Simulation summary

Q: What does r2SCAN meta-GGA give for SiGe (100) with an ErSb overlayer?
A: The interfacial energy γ is 1.07 J/m^2.

Task: estimate the r2SCAN meta-GGA result for TiTa2O6 (space group C2/m).
Answer: antiferromagnetic transition temperature 39 K, mean-field ordering temperature 306 K, paramagnetic Curie temperature θ_p -293 K, width of the magnon spectrum 114 meV, maximum spin wave speed c_max 65 km/s and smallest spin wave velocity 24 km/s

Task: estimate the r2SCAN+rVV10 result for Fd-3m LaPt2(111) on Fm-3m LaBi(100).
Answer: work per unit area to separate the interface into two free surfaces 1.71 J/m^2, minimum atom–atom distance between film and substrate 2.72 angstrom and contact potential difference -0.00636 eV

Task: estimate the r2SCAN+rVV10 result for the Ir (111)/YAlO3 (001) interface.
Answer: interfacial distance 2.00 angstrom

Q: What does r2SCAN meta-GGA give for amorphous Co77B18Ta5 (remark: a learned potential made the glass)?
A: The phonon heat capacity C_v(100 K) in the harmonic approximation is 0.207 J/g·K, the phonon heat capacity C_v(150 K) in the harmonic approximation is 0.287 J/g·K, the phonon heat capacity C_v(200 K) in the harmonic approximation is 0.335 J/g·K, the phonon heat capacity C_v(250 K) in the harmonic approximation is 0.365 J/g·K, the phonon heat capacity C_v(300 K) in the harmonic approximation is 0.385 J/g·K and the phonon heat capacity C_v(400 K) in the harmonic approximation is 0.407 J/g·K.

Q: What does r2SCAN shifted to the HSE06 gap give for RbRuHF6 (space group P1, no. 1)?
A: The calculated absorption onset relative to the band gap is 1.29 eV, the direct-transition absorption onset at α = 10 × 10⁴ cm⁻¹ is 6.00 eV, the α_direct at λ = 589 nm is 0.00 per μm and the ideal PCE at 0.5 μm absorber thickness (direct transitions only) is 0.4 %.

Q: What does vdW-DF-cx give for AuPdTi (space group Cmme, no. 67) (2 + 2 superlattice) (remark: doubtful: it includes the strain energy of another functional's geometry)?
A: The formation energy from the elements is -0.59 eV per atom.

Task: estimate the r2SCAN with HSE06 band edges result for H at an interstitial site (H_i) in ZnSr2N2 (space group I4/mmm, no. 139) (remark: further charges may be stable).
Answer: (+1/-1) defect level above the top of the valence band 1.40 eV and (+1/-1) defect level below the bottom of the conduction band 0.27 eV

Q: What does DFT (PBEsol) give for WMo (space group Cmmm)?
A: The bulk modulus K is 302 GPa.

Q: What does r2SCAN meta-GGA give for the (0001) surface of InRu2O6 (space group P-3m1) (ending in In over 3 O)?
A: The mean tensile surface stress (τ_11 + τ_22)/2 is 0.4 N/m.

Q: What does r2SCAN meta-GGA give for Ca2Cu3O4Br2 (space group I4/mmm)?
A: The electron effective mass m* is 1.20 m0.

Q: What does r2SCAN meta-GGA give for Pd9V2Nb (space group P4/mmm, no. 123)?
A: The N_4d(E_F) of Nb in states/(eV·Nb atom) is 0.51, the N_3d(E_F) of V in states/(eV·V atom) is 1.53 and the N_4d(E_F) of Pd in states/(eV·Pd atom) is 0.19.

Q: What does PET-MAD-S 1.6 (machine-learned potential) give for Ga2Al2N3P (space group Cmm2) (+1% biaxial strain in the (001) plane)?
A: The V/N is 13.1 Å³ per atom.

Q: What does PET-OMat-S (machine-learned potential) give for HfNb2TaN4 (space group P3m1)?
A: The min. optical phonon freq. at Γ (imag. as negative) is 93.79 1/cm.

Q: What does PET-OMat-S (machine-learned potential) give for ordered MgAgGaSe0.5S2.5 (space group P1, no. 1)?
A: The transverse wave speed c_T in a polycrystalline solid is 2.212 km/s and the Debye temperature Θ_D from the average sound velocity is 259.7 K.

Task: estimate the r2SCAN meta-GGA result for V4La3SrO16 (space group P-4m2, no. 115).
Answer: ω_p 0.83 eV, Fermi-surface rms average of v_F 1.01 ×10⁵ m/s, electrical resistivity times electron MFP 76.8 ×10⁻¹⁶ Ω m², minimum plasma frequency 0.73 eV, maximum plasma frequency 0.88 eV and ρλ along the most favorable axis 70.0 ×10⁻¹⁶ Ω m²

Task: estimate the r2SCAN shifted to the HSE06 gap+SOC result for ThTl2Br4Cl2 (space group C2/m, no. 12).
Answer: direct-transition absorption onset at α = 1 × 10⁴ cm⁻¹ 4.16 eV, calculated absorption onset relative to the band gap 0.13 eV, direct-transition absorption onset at α = 10 × 10⁴ cm⁻¹ 4.63 eV, α_direct at λ = 589 nm 0.00 per μm and ideal PCE at 0.5 μm absorber thickness (direct transitions only) 0.0 %

Task: estimate the r2SCAN meta-GGA result for a (101) surface slab of Ga3Zr5 (about 7 Å thick, with In for the outermost Ga).
Answer: electronic density of states near the Fermi level (within about 0.2 eV) 1.114 states/eV per atom

Task: estimate the DFT (PBEsol) result for Ru2MnHf3 (space group P4/mmm, no. 123).
Answer: V/N 16.0 Å³ per atom

Task: estimate the r2SCAN meta-GGA result for GaI3O9 (space group P6_3, no. 173).
Answer: V/N 14.7 Å³ per atom
In the lab, it shows a volume of 14.56 Å³/atom (290 K, diffraction).

Task: estimate the r2SCAN meta-GGA result for BaCsCO3F (space group P-6m2, no. 187).
Answer: min. optical phonon freq. at Γ (imag. as negative) 68.21 1/cm, direction-averaged optical dielectric constant 2.432, orientationally averaged refractive index in the long-wavelength limit 1.560 and birefringence n_∥ − n_⊥ relative to the optic axis -0.099

Task: estimate the r2SCAN meta-GGA result for Al3SrSi (space group P4/nmm, no. 129).
Answer: net magnetic moment μ 0.00 Bohr magnetons per atom

Task: estimate the r2SCAN+rVV10 with HSE06 band edges result for a Nb dopant on a Hf site (Nb_Hf) in Hf2TeS6 (space group C2/m, no. 12) (remark: further charges may be stable).
Answer: emission FWHM at room temperature for hole capture in charge state 0 0.33 eV

Q: What does r2SCAN with HSE06 band edges give for a Sb dopant on a Ge site (Sb_Ge) in GeS2O6 (space group P2_1/c, no. 14)?
A: The emission FWHM at room temperature for hole capture in charge state -1 is 0.76 eV.

Task: estimate the r2SCAN meta-GGA result for Y2Te4O11 (space group C2/c, no. 15) (at 300 K).
Answer: Λ_median of heat-carrying phonons 28 nm, median phonon group velocity (heat-carrying modes) 2.5 km/s and median relaxation time τ of the heat carriers 11 ps

Q: What does r2SCAN meta-GGA give for NiPd5Cu4 (space group P4/mmm)?
A: The maximum spin moment within an atomic sphere is 1.11 μB.

Q: What does r2SCAN meta-GGA give for ThK2F7 (space group C2/c, no. 15)?
A: The E_hull is 28 meV atom⁻¹, the atomisation energy per atom is 4.86 eV per atom, the calculated density is 4.76 g/cm^3 and the spin-orbit-corrected formation energy per atom is -3.482 eV per atom.

Task: estimate the r2SCAN+rVV10 result for the (001) surface of Y2Ti2O5Te2 (space group I4/mmm) (ending in Te over Y).
Answer: work of cleavage 22.4 meV/Å² and mean tensile surface stress (τ_11 + τ_22)/2 0.2 N/m

Task: estimate the r2SCAN meta-GGA result for RhYO3 (space group Cmcm, no. 63).
Answer: yttrium 4d occupation number per atom 1.2, mean energy of the filled yttrium 4d states measured from the valence band edge -4.65 eV, rhodium 4d occupation number per atom 7.3, mean energy of the filled rhodium 4d states measured from the valence band edge -2.82 eV, oxygen 2p occupation number per atom 4.9 and mean energy of the filled oxygen 2p states measured from the valence band edge -4.27 eV

Task: estimate the r2SCAN meta-GGA result for Al2GaAg3(010) surface (space group Pmmn, no. 59) (8.7 Å film).
Answer: electronic density of states near the Fermi level (within about 0.2 eV) 0.271 states/eV per atom

Task: estimate the rev-vdW-DF2 result for 1T-ZrTe2.
Answer: electronic density of states near the Fermi level (within about 0.2 eV) 0.339 states/eV per atom and average v_F 4.791 10⁵ m/s

Q: What does HSE06+SOC give for wurtzite-stannite Cu2CdGeS4 (space group Pmn21)?
A: The Seebeck coefficient S_a of the undoped material at 900 K is -576 uV/K, the Seebeck coefficient along b at zero doping and T = 900 K is -690 uV/K and the undoped thermopower at 900 K with ∇T along c is -712 uV/K.